DFT results

Q: What does PBEsol+DMFT give for As1 Hf2 Sb1 Ti2 [No. 107]?
A: The Sommerfeld coefficient is 9.414 mJ/(mol K²).

Q: What does PBEsol+DMFT give for Pt4NiAg [P4/mmm]?
A: The Sommerfeld coefficient is 26.442 mJ/(mol K²).

Task: estimate the PBEsol+DMFT result for Al3 Co5 [No. 229].
Answer: Sommerfeld coefficient 203.68 mJ/(mol K²)

Q: What does PBEsol+DMFT give for Co3Rh [Pm-3m] (on the lattice of Ir3Rh)?
A: The Sommerfeld coefficient is 228.96 mJ/(mol K²).

Q: What does PBEsol+DMFT give for Mo1 Ru1 [No. 59]?
A: The Sommerfeld coefficient is 5.208 mJ/(mol K²).

Q: What does PBEsol+DMFT give for Ni4 Pt7 [No. 2]?
A: The Sommerfeld coefficient is 87.21 mJ/(mol K²).

Task: estimate the PBEsol+DMFT result for Ni1 Ta3 V2 [No. 65].
Answer: Sommerfeld coefficient 22.614 mJ/(mol K²)

Task: estimate the PBEsol+DMFT result for the (100) surface of VPt7 [I4/mmm] (5.8 Å film).
Answer: Sommerfeld coefficient 29.432 mJ/(mol K²)

Task: estimate the PBEsol+DMFT result for Al5 Ni1 Sc1 [No. 123].
Answer: Sommerfeld coefficient 5.803 mJ/(mol K²)

Task: estimate the PBEsol+DMFT result for an isolated sheet of Ni2 Sn1 Te2 (bilayer, one layer rotated by 180°, Te directly above Ni).
Answer: Sommerfeld coefficient 7.360 mJ/(mol K²)

Q: What does PBEsol+DMFT give for the Al2 Ni1 Tb1(001) surface [No. 63] (3.4 Å thick)?
A: The Sommerfeld coefficient is 8.268 mJ/(mol K²).

Q: What does PBEsol+DMFT give for ScMnFe2C [P4/mmm]?
A: The Sommerfeld coefficient is 53.30 mJ/(mol K²).

Task: estimate the PBEsol+DMFT result for Al7 Co2 Ru2 [No. 12].
Answer: Sommerfeld coefficient 19.45 mJ/(mol K²)

Q: What does PBEsol+DMFT give for NbIr [P4/mmm] (-2.4% biaxial strain in the (100) plane)?
A: The Sommerfeld coefficient is 4.042 mJ/(mol K²).

Q: What does PBEsol+DMFT give for Mn2Al3Si2 [Cm]?
A: The Sommerfeld coefficient is 14.455 mJ/(mol K²).

Task: estimate the PBEsol+DMFT result for O4 Ti1 V1 [No. 109].
Answer: Sommerfeld coefficient 37.734 mJ/(mol K²)

Task: estimate the PBEsol+DMFT result for Co1 Mg2 Ni1 Sb2 [No. 72].
Answer: Sommerfeld coefficient 26.040 mJ/(mol K²)

Q: What does PBEsol+DMFT give for Mo1 P1 [No. 187] (under biaxial strain of -2% in the (11-20) plane)?
A: The Sommerfeld coefficient is 2.040 mJ/(mol K²).
Measurements on Mo1 P1 (P-6m2) find a Sommerfeld coefficient of 2.38 mJ/(mol K²) (from the heat capacity, on a single crystal).

Task: estimate the PBEsol+DMFT result for C1 Hf2 N1 Ti1 [No. 160].
Answer: Sommerfeld coefficient 13.790 mJ/(mol K²)

Q: What does PBEsol+DMFT give for In1 Ni2 Y1 [No. 166]?
A: The Sommerfeld coefficient is 7.740 mJ/(mol K²).

Q: What does PBEsol+DMFT give for Co2B [P63/mmc] (on the lattice of Pt2B)?
A: The Sommerfeld coefficient is 58.71 mJ/(mol K²).
In the lab, unstrained Co2B (I4/mcm) shows a Sommerfeld coefficient of 13.401 mJ/(mol K²).

Task: estimate the PBEsol+DMFT result for NiIn2 [Fm-3m].
Answer: Sommerfeld coefficient 3.489 mJ/(mol K²)

Task: estimate the PBEsol+DMFT result for Al2 Co1 Cr1 Pt2 Ti2 [No. 47].
Answer: Sommerfeld coefficient 15.424 mJ/(mol K²)

Q: What does PBEsol+DMFT give for Cr5 Ir1 [No. 123] (lattice fixed to that of Co5Ir)?
A: The Sommerfeld coefficient is 23.016 mJ/(mol K²).

Q: What does PBEsol+DMFT give for the (001) surface of HT-TiPtGe [Pnma] (3.7 Å film)?
A: The Sommerfeld coefficient is 10.677 mJ/(mol K²).

Q: What does PBEsol+DMFT give for Ir4 Ni1 Si2 [No. 166] (under biaxial strain of +1.5% in the (0001) plane)?
A: The Sommerfeld coefficient is 11.158 mJ/(mol K²).

Q: What does PBEsol+DMFT give for a (100) film of Y2Pd2In (about 8 Å thick)?
A: The Sommerfeld coefficient is 6.185 mJ/(mol K²).

Task: estimate the PBEsol+DMFT result for Mn6 Nb7 [No. 166].
Answer: Sommerfeld coefficient 96.66 mJ/(mol K²)

Q: What does PBEsol+DMFT give for La2NiP2 [I4/mmm] (+3% biaxial strain in the (100) plane)?
A: The Sommerfeld coefficient is 4.250 mJ/(mol K²).

Task: estimate the PBEsol+DMFT result for O6 Sr3 Ti2 [No. 139].
Answer: Sommerfeld coefficient 13.00 mJ/(mol K²)

Task: estimate the PBEsol+DMFT result for Co4 Nb1 Pt1 [No. 216] (under biaxial strain of -1.5% in the (001) plane).
Answer: Sommerfeld coefficient 64.26 mJ/(mol K²)

Q: What does PBEsol+DMFT give for Mo1 Ni1 Ru1 [No. 187] (lattice fixed to that of MoNiCu)?
A: The Sommerfeld coefficient is 14.748 mJ/(mol K²).